DFT results

## Föppl-structure lithium peroxide
rev-vdW-DF2 results
volume per atom: 8.2 Å^3/atom
experiment: volume 8.37 Å³/atom (diffraction)

## aluminum antimonide
revPBE+D3 results
volume per atom: 29.7 Å^3/atom
experiment: volume 28.86 Å³/atom (diffraction)

## CsCl-type rhodium aluminide, under an applied pressure of 3 GPa
PBEsol results
volume per atom: 12.9 Å^3/atom

## platinum digermanide in Fm-3m, No. 225
r2SCAN results
volume per atom: 18.2 Å^3/atom
experiment: PtGe2 (Pnnm): volume 17.39 Å³/atom (diffraction)